First-principles data

We ran rVV10 on a sheet of HgSe2Sn (bilayer, one layer rotated by 180°, Se directly above Sn) (remark: doubtful) and found that its electron affinity (EA) is 4.51 eV. When Sc2V2Ge2N (I4/mmm) is calculated with r2SCAN meta-GGA, the g(EF) is 0.54 per eV per atom. We ran r2SCAN meta-GGA on RuRh5Pt6 (Immm) and found that its NN Rh–Pt separation is 2.71 angstrom, its shortest Rh–Rh bond length is 2.72 angstrom and its NN Ru–Rh separation is 2.72 angstrom. We ran r²SCAN+D3(BJ) on Bi2GaInS2 (Cm, monoclinic) (remark: without LO-TO splitting) and found that its ω_max(Γ) is 292 cm-1. We ran r²SCAN+U on GdO8P2V (C2, monoclinic) and found that its average phonon frequency of the Gd atoms is 118 cm-1, its average phonon frequency of the V atoms is 300 cm-1, its average phonon frequency of the P atoms is 643 cm-1 and its average phonon frequency of the O atoms is 516 cm-1. We ran PET-OMAD-S (machine-learned potential) on KNaSe (F-43m) and found that its incompressibility is 20 GPa. When Ca2LaMoO6 (P-1, triclinic) is calculated with r²SCAN+U, the size of the La NMR quadrupolar coupling CQ is 113 MHz, the max. NQR freq. (La) is 23.7 MHz, the principal component of the electric field gradient at the molybdenum site is 6.93 ×10²¹ V/m², the (Vxx − Vyy)/Vzz at the Mo site is 0.41, the size of the Mo NMR quadrupolar coupling CQ is 3.69 MHz and the max. NQR freq. (Mo) is 1.07 MHz. When AgAsF6Se3 (C2/m, monoclinic) is calculated with r²SCAN+SOC, the intrinsic charge-carrier density (ni, 900 K) is 4.3e+15 cm^-3. When CdHg4S3Se2 (R3m, rhombohedral) is calculated with HSE06 hybrid DFT (remark: doubtful: it includes the strain energy of another functional's geometry), the formation enthalpy is -0.12 eV per atom. When Hf3V/a-HfSiO4 is calculated with r²SCAN with HSE06 band edges (remark: a learned potential made the glass; doubtful), the Schottky barrier Φp is 4.725 eV. We ran r2SCAN meta-GGA on K2NbO6Ta (P4mm, tetragonal) and found that its ∂Eg/∂p is 8.2 meV/GPa, its calculated bandgap volume deformation potential αV is -1.23 eV, its calculated volume deformation potential of the minimum direct band gap is -1.41 eV and its bulk modulus (K) is 150 GPa. When CoFeIrNi (Pmmm, orthorhombic) is calculated with r2SCAN meta-GGA, the ε1 at 633 nm is -8.8 and the imaginary part of the dielectric function at 633 nm is 33. We ran r²SCAN+U on Ba4Fe4O11 (P1, triclinic) and found that its shear modulus μ is 54 GPa and its E is 139 GPa. We ran r2SCAN meta-GGA on LiSr2ReO6 (I4/m) and found that its ΔE(VB1–VB2) is 0.00 eV. We ran HSE06 hybrid DFT on V_Ca in CCa4N4 (Pnma, orthorhombic) (Wyck. 4c, x/a = 0.38, y/b = 0.25, z/c = 0.88) and found that its trap level Et − Ev (2+/1+) is 0.51 eV, its trap depth Ec − Et (2+/1+) is 2.28 eV, its trap level Et − Ev (1+/1−) is 1.19 eV, its trap depth Ec − Et (1+/1−) is 1.59 eV, its trap level Et − Ev (1−/2−) is 1.22 eV and its trap depth Ec − Et (1−/2−) is 1.57 eV. When CaMg4Zn (Pmma) is calculated with r2SCAN meta-GGA, the imaginary part of the interband dielectric function at 3 eV is 4.8 and the imaginary part of the interband dielectric function at 5 eV is 2.1. We ran r²SCAN+rVV10 on Cs2MgZnAs2 (Ibam) and found that its principal component of the electric field gradient at the arsenic site is -5.24 ×10²¹ V/m², its (Vxx − Vyy)/Vzz at the As site is 0.51, its size of the As NMR quadrupolar coupling CQ is 39.4 MHz and its max. NQR freq. (As) is 20.5 MHz. When a random alloy of SrxCa1−xV3O7 (x = 0.125) (Pnma, orthorhombic) is calculated with HSE06 hybrid DFT, the calculated VBM–CBM gap is 3.86 eV. We ran r²SCAN+rVV10 on Sr2GaBi5 (I4mm) and found that its size of the Ga NMR quadrupolar coupling CQ is 5.99 MHz and its max. NQR freq. (Ga) is 2.99 MHz. Experimentally, AuSn (P63/mmc) has a volume of 22.35 Å³/atom (diffraction). When AuSn (P6/mmm, hexagonal) (4/4 superlattice) is calculated with PET-OMat-S (machine-learned potential), the cell volume per atom is 23.7 A^3/atom. We ran r²SCAN with HSE06 band edges on F_i in zirconium(IV) oxide (P4_2/nmc, tetragonal) (at the defect's most favorable μ limit) and found that its energy of defect formation with the Fermi level at the gap centre is 1.34 eV. When CsFe2O4Tl (P1, triclinic) is calculated with r²SCAN+rVV10, the formation enthalpy is -1.55 eV per atom. When V_W in tricalcium tungstate (R-3, rhombohedral) (3a position with (x, y, z) = (0, 0, 0)) is calculated with r²SCAN with HSE06 band edges (remark: further charges may be stable), the unpaired-electron count n_unp at a net charge of +3 is 1, the unpaired-electron count n_unp at a net charge of +2 is 0.00, the unpaired-electron count n_unp at a net charge of +1 is 1, the unpaired-electron count n_unp at a net charge of 0 is 0.00, the unpaired-electron count n_unp at a net charge of -1 is 1 and the unpaired-electron count n_unp at a net charge of -2 is 0.00. When largely disordered Ni3Zr/a-HfO2 is calculated with r2SCAN meta-GGA (remark: a learned potential made the glass; this method failed its lab check), the effective work function (EWF) is 3.959 eV. When F12FeMn3V2 (P2, monoclinic) is calculated with r²SCAN+U, the shear modulus μ is 32 GPa and the E is 85 GPa. We ran GGA-PBEsol on V_Ta× (next to 10 Co, 3 Ni and 3 Ta) in Co8MoNiTa2 (P3m1, trigonal) (calculated in a cell of 36 atoms) and found that its mean density of states in a window of roughly ±0.4 eV centred on EF is 1.357 states/eV per atom, its spin polarization ratio near the Fermi energy is -24.56 %, its total spin moment ms of the cell is 18.33 μB and its max. atomic spin moment ms is 1.598 μB. We ran r²SCAN+rVV10 on Cu3Au(111) on a MoSe2(0001) substrate (remark: this method failed a lab check: work of separation) and found that its W_sep is 0.74 J m⁻². We ran r²SCAN+U on beta-BaO14P4V2 (600 K) and found that its phonon frequency below which 50% of the heat is carried is 77 cm-1 and its phonon frequency below which 90% of the heat is carried is 349 cm-1. When Ir3La2Si4Ta (P-4m2, tetragonal) is calculated with r2SCAN meta-GGA, the DOS at the Fermi level (SOC included) is 0.55 per eV per atom and the spin-orbit-corrected cohesive energy E_coh is 6.23 eV per atom. When Pm on Mo's site in 2H-MoTe2 (P63/mmc) is calculated with r²SCAN+rVV10 with HSE06 band edges (remark: further charges may be stable), the unpaired electron count excluding 4f shells at charge 0 is 1 and the unpaired electron count excluding 4f shells at charge -1 is 2. We ran r²SCAN shifted to the HSE06 gap on Cu2InO6Ru (P-1, triclinic) and found that its long-wavelength refractive index is 2.71, its ε∞ is 7.34, its index of refraction at 589 nm is 3.15, its long-wavelength Δn is 0.204, its refractive-index anisotropy at 589 nm is 0.363 and its energy at which direct absorption first reaches 1 per micrometre is 2.25 eV. We ran r²SCAN+rVV10 on Cs2Dy2HfS6 (C2/m, monoclinic) and found that its cell volume per atom is 29.3 A^3/atom.